Calculated properties

Calculations on monoclinic Au$_4$ZnIn (space group P2$_1$/m, no. 11) with DFT (r2SCAN) yield a DOS at the Fermi level (SOC included) of 0.33 per eV per atom.

With r2SCAN+U, we obtain for triclinic NaCeCu$_2$Cl$_8$ (space group P$\bar{1}$, no. 2) a magnitude of the Cu quadrupole coupling constant of 51.3 MHz and a highest nuclear quadrupole resonance frequency of copper of 26.0 MHz.

With r2SCAN+rVV10 shifted to the HSE06 gap, we obtain for tetragonal Ho$_4$RuBr$_5$ (space group P4$_2$/nnm, no. 134) (remark: 4f levels left out) a computed absorption threshold measured from the band-gap energy of 0.21 eV, a direct absorption onset at α = 10 μm⁻¹ of 1.50 eV, an α at 589 nm (direct transitions only) of 27 per μm and a theoretical maximum power conversion efficiency of a 0.5 μm thick solar cell from direct absorption of 22.0 %.

Calculations on V2IrTe6 (space group C2/m) with DFT (r2SCAN) yield a N(E) within ~0.2 eV of E$_F$ of 0.384 states/eV per atom, a spin polarization near the Fermi level of 33.96 % and a largest on-site spin moment of 2.019 μ_B.

Calculations on monoclinic C$_{10}$H$_{20}$F$_2$N$_2$O$_2$Si$_2$ (space group P2$_1$/c, no. 14) with r2SCAN+rVV10 yield an electron effective mass along a direction 15° from [001] of 11 m_e, a m$_e$* (15° from a*) of 16 m_e and an electron effective mass along [010] of 18 m_e.

Calculations on triclinic Ta$_5$W$_4$C$_{10}$ (space group P$\bar{1}$, no. 2) with DFT (r2SCAN) yield a ρ$_{calc}$ of 13.70 g/cm^3, an energy relative to the most stable decomposition products of 247 meV per atom, a cohesive energy of 7.95 eV/atom and a total density of states (TDOS) at E$_F$ of 0.23 per eV per atom.

Calculations on C19H17NS (space group P-1) with r2SCAN+rVV10 yield an E$_f$ of 0.01 eV/atom.

Calculations on BaCaBiAmO6 (space group P-1) with DFT (r2SCAN) yield a magnitude of the Ca quadrupole coupling constant of 4.73 MHz and a highest nuclear quadrupole resonance frequency of calcium of 1.01 MHz.

Calculations on monoclinic Ca$_2$V$_2$O$_7$ (space group C2/m, no. 12) with r2SCAN+U yield a magnetic moment per atom of 0.00 μB/atom.

With DFT (r2SCAN), we obtain for orthorhombic YOsB$_4$ (space group Pbam, no. 55) an elastic stiffness constant C$_{44}$ of 171 GPa, an elastic stiffness constant C$_{55}$ of 184 GPa and an elastic stiffness constant C$_{66}$ of 229 GPa.

Calculations on K6H4S (space group Cmcm) with r2SCAN+rVV10 yield a ΔE(VB1–VB2) of 0.00 eV.

In experiments on Rb2PtCl6 (Fm-3m), the refractive index is 1.817 (powder, at 589 nm, grain immersion in white light). With hybrid DFT (HSE06), we obtain for Rb2PtCl6 (space group Fm-3m) an electronic contribution to the dielectric constant of 3.17, a refractive index n of 1.78, a refractive index anisotropy (Δn) of 0.000, a sub-bandgap reflectance of 0.079 and an α$_{el}$ of 23.8 Å³ per formula unit.

Calculations on triclinic SnTa$_2$MoSe$_3$S$_3$ (space group P$\bar{1}$, no. 2) with DFT (r2SCAN) yield an atomic volume of 21.9 A^3/atom.

When AgBr (Fm-3m) is measured, the volume is 24.07 Å³/atom (diffraction). Calculations on rock-salt AgBr (space group Fm$\bar{3}$m, no. 225) with PET-OMat (a learned potential that was trained on PBE), at its own relaxed structure and not DFT's yield an atomic volume of 24.9 A^3/atom.

With DFT (r2SCAN), we obtain for La2Pd4Zn3In (space group P-4m2) a N(E$_F$) of 0.49 per eV per atom.

Calculations on electrons in Bi2Te3-type In2Te3 (space group R-3m) with r2SCAN + spin-orbit coupling (remark: The undoped crystal's own electrons and holes change the coefficient by 10 μV/K or more up to 10²¹ per cm³ at 300 K, up to 10²¹ at 600 K and up to 10²¹ at 900 K, and the second set's often at heavier doping and lower temperature too. Those values, of which some even have their sign reversed, hang on the overlap, and on giving electrons and holes the same relaxation time. r2SCAN can close a real gap. HSE06 gives these bands no gap) yield a Seebeck coefficient at 600 K and a carrier concentration of 1e+18 cm⁻³ of 5 μV/K, a Seebeck coefficient at 600 K and a carrier concentration of 1e+19 cm⁻³ of 5 μV/K, a Seebeck coefficient at 600 K and a carrier concentration of 1e+20 cm⁻³ of 4 μV/K and a Seebeck coefficient at 600 K and a carrier concentration of 1e+21 cm⁻³ of -7 μV/K.

With DFT (r2SCAN), we obtain for cubic GaRh$_2$Se$_4$ (space group Fd$\bar{3}$m, no. 227) an unscreened Drude ħω_p of 1.62 eV, an energy of the lowest plasmon mode of 19.57 eV, an α$_s$ (opaque sample) of 58 %, a daylight transmission at 10 nm thickness of 31 % and a mean interband ε″ (800–2500 nm) of 13.

With DFT (r2SCAN), we obtain for YNi3CuAl (space group P2/m) a N_4d(E$_F$) of Y in states/(eV·Y atom) of 0.68, a N_3d(E$_F$) of Ni in states/(eV·Ni atom) of 0.56, a N_3d(E$_F$) of Cu in states/(eV·Cu atom) of 0.13 and a N_3p(E$_F$) of Al in states/(eV·Al atom) of 0.41.

Calculations on tetragonal In$_4$Ga$_3$AlSe$_8$ (space group P$\bar{4}$2m, no. 111) with MN15-L yield a N(E) within ~0.4 eV of E$_F$ of 0.122 states/eV per atom.

Calculations on rhombohedral Ni$_3$NbO$_6$ (space group R3, no. 146) with r2SCAN+U yield a computed E$_{gap}$ of 0.00 eV.

With hybrid DFT (HSE06), we obtain for triclinic CsCu(SO$_4$)$_2$ (space group P$\bar{1}$, no. 2) a computed E$_{gap}$ of 2.20 eV.

Calculations on orthorhombic La$_2$RhIr$_4$B$_4$ (space group Fmmm, no. 69) with DFT (r2SCAN) yield an average Bader volume of La of 19.3 Å³, an average Bader volume of Rh of 17.3 Å³, an average Bader volume of Ir of 17.7 Å³ and an average Bader volume of B of 8.2 Å³.

Calculations on C15H16N2O4 (space group P-1) with r2SCAN+rVV10 yield an E$_f$ of -0.28 eV/atom.

Calculations on an O vacancy defect (Va$_\text{O}$) in trigonal BaAg$_2$MgV$_2$O$_8$ (space group P$\bar{3}$, no. 147) (6g site at (0.09, 0.33, 0.68)) with r2SCAN with HSE06 band edges yield an unpaired-spin count for q = +2 of 0.00, an unpaired-spin count for q = +1 of 1, an unpaired-spin count for q = 0 of 0.00 and an unpaired-spin count for q = -1 of 1.

Calculations on hexagonal Zr$_2$SnP (space group P6$_3$/mmc, no. 194) with PET-OMat-S (machine-learned potential) yield a G$_{VRH}$ of 41.50 GPa, a modulus of elasticity (Hill average) of 109.8 GPa, an elastic modulus C$_{11}$ of 128.2 GPa, an elastic modulus C$_{12}$ of 80.96 GPa, an elastic modulus C$_{13}$ of 90.54 GPa and an elastic modulus C$_{33}$ of 163.6 GPa.

With DFT (r2SCAN), we obtain for rhombohedral YIn$_3$O$_6$ (space group R3, no. 146) a lowest zone-center optical phonon frequency (negative if imaginary) of 133.7 cm-1, an average high-frequency dielectric constant of 4.247, an orientationally averaged refractive index in the long-wavelength limit of 2.061 and a n$_e$ − n$_o$ of -0.059.

With DFT (r2SCAN), we obtain for orthorhombic FeNi$_3$ (space group Imm2, no. 44) a real dielectric function ε$_1$(633 nm) of -9.4 and an absorptive part ε$_2$ of the complex permittivity for 633 nm light of 26.

Calculations on LiCrGe2O6 (space group P21/c) with r2SCAN+U yield a magnetization of 0.32 T.

With DFT (r2SCAN), we obtain for a Sr–Y defect pair (SrHf–YHf) in HfZrO$_4$ (space group Pc, no. 7) (compositionally ordered alloy) a metastable trap level E$_t$ − E$_v$ (1−/2−) of 0.66 eV and a metastable trap level E$_t$ − E$_v$ (2−/3−) of 0.61 eV.

With DFT (r2SCAN), we obtain for rhombohedral Y$_3$MgZn$_8$ (space group R3m, no. 160) a main component V$_{zz}$ of the EFG tensor at Mg of -0.16 ×10²¹ V/m², a η of the EFG at Mg of 0.00, a magnitude of the Mg quadrupole coupling constant of 0.759 MHz and a highest nuclear quadrupole resonance frequency of magnesium of 0.228 MHz.

With RPBE, we obtain for a (10$\bar{1}$0)-oriented hexagonal Yb$_3$Ge$_5$ surface (space group P$\bar{6}$2m, no. 189) a N adsorption energy (RPBE) of -0.10 eV.

Calculations on p-type transport in rhombohedral Mg$_2$AlSbO$_6$ (space group R3, no. 146) with r2SCAN + spin-orbit coupling yield a Seebeck coefficient at 600 K and a carrier concentration of 1e+18 cm⁻³ of 840 μV/K, a Seebeck coefficient at 600 K and a carrier concentration of 1e+19 cm⁻³ of 642 μV/K, a Seebeck coefficient at 600 K and a carrier concentration of 1e+20 cm⁻³ of 444 μV/K and a Seebeck coefficient at 600 K and a carrier concentration of 1e+21 cm⁻³ of 251 μV/K.